DFT results

* CoNb3S6 (P6322): r2SCAN maximum atomic magnetic moment μ_max 2.12 Bohr magnetons, magnetization 0.16 T, absolute spin polarisation at the Fermi level 42 % [measured: ordered moment = 1.64 μB (for Co, 10 K, powder neutron diffraction)]
* AcCmO3 (Pnma): r2SCAN maximum atomic magnetic moment μ_max 6.35 Bohr magnetons, magnetization 0.00 T, energy advantage of parallel spin alignment over the best alternative arrangement -10 meV per magnetic atom
* FMnO (Cmmm): r²SCAN+rVV10 maximum atomic magnetic moment μ_max 3.23 Bohr magnetons, magnetization 0.00 T, energy advantage of parallel spin alignment over the best alternative arrangement -57 meV per magnetic atom
* rubidium technetium fluoride (Rb2TcF6) (P-3m1): r2SCAN maximum atomic magnetic moment μ_max 1.73 Bohr magnetons, magnetization 0.00 T, energy advantage of parallel spin alignment over the best alternative arrangement -1 meV per magnetic atom
* Br2ClCrCs (P4/mmm): r²SCAN+rVV10 maximum atomic magnetic moment μ_max 3.56 Bohr magnetons, magnetization 0.33 T, absolute spin polarisation at the Fermi level 100 %, energy advantage of parallel spin alignment over the best alternative arrangement 25 meV per magnetic atom
* cesium copper oxide (Cs4CuO4) (P-1): r2SCAN (remark: the magnetic order is undecided) maximum atomic magnetic moment μ_max 1.01 Bohr magnetons, magnetization 0.16 T, energy advantage of parallel spin alignment over the best alternative arrangement 1 meV per magnetic atom
* strontium ruthenium oxide (SrRuO4) (I4_1/a): PBE maximum atomic magnetic moment μ_max 0.74 Bohr magnetons, magnetization 0.00 T, energy advantage of parallel spin alignment over the best alternative arrangement -21 meV per magnetic atom
* Heusler Ni2MnSb (Fm-3m): r2SCAN maximum atomic magnetic moment μ_max 3.86 Bohr magnetons, magnetization 0.92 T, absolute spin polarisation at the Fermi level 20 %, energy advantage of parallel spin alignment over the best alternative arrangement 8 meV per magnetic atom [measured: saturation moment per atom = 0.8175 μB (low-temperature magnetization)]
* actinium manganese palladium oxide (Ac2MnPdO6) (P2_1/c): r²SCAN+U maximum atomic magnetic moment μ_max 3.74 Bohr magnetons, magnetization 0.00 T, energy advantage of parallel spin alignment over the best alternative arrangement -56.2 meV per magnetic atom
* intermetallic CaNi (Pm-3m): r2SCAN maximum atomic magnetic moment μ_max 0.52 Bohr magnetons, magnetization 0.06 T, absolute spin polarisation at the Fermi level 44 %, energy advantage of parallel spin alignment over the best alternative arrangement 3.8 meV per magnetic atom
* intermetallic Eu2CoAl6 (Fm-3m): PBE maximum atomic magnetic moment μ_max 6.65 Bohr magnetons, magnetization 0.00 T, absolute spin polarisation at the Fermi level 0.0 %, energy advantage of parallel spin alignment over the best alternative arrangement -29.4 meV per magnetic atom
* Mn2Sb2Te5 (P-3m1): r²SCAN+rVV10 maximum atomic magnetic moment μ_max 4.21 Bohr magnetons, magnetization 0.00 T, energy advantage of parallel spin alignment over the best alternative arrangement -282 meV per magnetic atom
* gadolinium cobalt boride (GdCo3B2) (P6/mmm): r2SCAN maximum atomic magnetic moment μ_max 7.06 Bohr magnetons, magnetization 1.26 T [measured: saturation moment per atom = 1.09 μB (magnetization at 4.2 K up to 7 T)]
* farringtonite-type Co3O8P2 (P2_1/c): r²SCAN+U maximum atomic magnetic moment μ_max 2.64 Bohr magnetons, magnetization 0.00 T, energy advantage of parallel spin alignment over the best alternative arrangement -6 meV per magnetic atom [measured: ordered moment = 3.77 μB (single crystal, for Co, 4.2 K, single-crystal neutron diffraction)]
* CsRu(PO4)2 (P-3m1): r2SCAN maximum atomic magnetic moment μ_max 1.39 Bohr magnetons, magnetization 0.00 T, energy advantage of parallel spin alignment over the best alternative arrangement -139.1 meV per magnetic atom
* Ba2CrOsO6 (Fm-3m): r²SCAN+U maximum atomic magnetic moment μ_max 2.34 Bohr magnetons, magnetization 0.00 T, energy advantage of parallel spin alignment over the best alternative arrangement -246.2 meV per magnetic atom
* lithium iron molybdenum oxide (Li2Fe2MoO5) (P2_1): r²SCAN+U maximum atomic magnetic moment μ_max 3.90 Bohr magnetons, magnetization 0.00 T, energy advantage of parallel spin alignment over the best alternative arrangement -141 meV per magnetic atom
* cesium molybdenum fluoride (Cs2MoF4) (P4/mmm): r²SCAN+U maximum atomic magnetic moment μ_max 2.04 Bohr magnetons, magnetization 0.00 T, energy advantage of parallel spin alignment over the best alternative arrangement -148 meV per magnetic atom
* CsF2HO2Tc (Pnma): HSE06 maximum atomic magnetic moment μ_max 1.57 Bohr magnetons, magnetization 0.00 T, energy advantage of parallel spin alignment over the best alternative arrangement -159 meV per magnetic atom
* Mn2Ni4GaSn (R-3m): r2SCAN maximum atomic magnetic moment μ_max 3.70 Bohr magnetons, magnetization 1.02 T, absolute spin polarisation at the Fermi level 26 %, energy advantage of parallel spin alignment over the best alternative arrangement 8 meV per magnetic atom
* MgMnVO4 (Imma): r2SCAN maximum atomic magnetic moment μ_max 3.88 Bohr magnetons
* MnFe3CoIr3 (R-3m): r2SCAN maximum atomic magnetic moment μ_max 3.70 Bohr magnetons, magnetization 1.98 T, absolute spin polarisation at the Fermi level 27 %, energy advantage of parallel spin alignment over the best alternative arrangement 62 meV per magnetic atom
* intermetallic Fe11Co3Pd2 (Pm-3m): r2SCAN maximum atomic magnetic moment μ_max 3.09 Bohr magnetons, magnetization 2.27 T, absolute spin polarisation at the Fermi level 40 %, energy advantage of parallel spin alignment over the best alternative arrangement 170 meV per magnetic atom
* I3NeW (P-6): r²SCAN+rVV10 maximum atomic magnetic moment μ_max 1.48 Bohr magnetons, magnetization 0.00 T, energy advantage of parallel spin alignment over the best alternative arrangement -83 meV per magnetic atom